Compound; Symmetry; System; Theory; Remark; Result; lab value
spinel Y2ZnS4; -; calculated at 300 K; r²SCAN; -; "phonon frequency below which 50% of the heat is carried 33 1/cm; phonon frequency below which 90% of the heat is carried 89 1/cm"; -
SmOBr (samarium oxybromide); P4/nmm; -; r2SCAN and r2SCAN+rVV10; -; "ε∞ 4.19; ionic contribution to the dielectric constant 7.54; refractive index n 2.05; linear birefringence 0.110; reflectance in the transparent region below the gap 0.118; electronic polarizability 7.55 Å³ per formula unit"; -
V(110) in contact with CaZrO3(001) (orthorhombic perovskite structure); -; -; r2SCAN+rVV10; this method failed a lab check: a work of adhesion's change between two substrates; "interface separation energy 2.57 J m⁻²; min(W_sep, 2γ_metal) 2.57 J m⁻²; θc 97.0 deg"; -
SrInClBr2; P2_1/m; under biaxial strain of -2.4% in the (001) plane; r²SCAN; -; "lowest Γ-point phonon frequency excluding acoustic modes (imaginary reported as negative) 28.42 1/cm; direction-averaged optical dielectric constant 3.626; polarization-averaged long-wavelength refractive index 1.904"; -
VFeRh2; P4/mmm; -; r²SCAN; -; interband ε2 averaged over 800–2500 nm 33; -
Si; Ia-3; -; r²SCAN; "metallic, and in good metals electrons carry most of the heat; the lattice part leaves out scattering by electrons, so may be too high"; "lowest Γ-point phonon frequency excluding acoustic modes (imaginary reported as negative) 175.0 1/cm; isotropic average of the lattice thermal conductivity tensor at 300 K 36.23 W/(m·K); isotopically pure lattice thermal conductivity κ_pure at 300 K, averaged over x, y and z 37.43 W/(m·K)"; thermal conductivity = 20 W/(m K) (polycrystal, 300 K, measured total)
chalcopyrite AgGaS2; I-42d; +1.6% biaxial strain in the (110) plane; GGA-PBEsol; -; volume 21.3 A^3/atom; unstrained AgGaS2 (I-42d): volume = 21.30 Å³/atom (diffraction)
AgRu2; P6_3/mmc; -; GGA-PBEsol; -; "phonon contribution to the basal-plane electrical resistivity at 300 K 21.92 μΩ-cm; c-axis electron-phonon resistivity at 300 K 33.30 μΩ-cm; EPC constant λ 1.085; conduction-electron mean free path at 300 K 3.246 nm"; -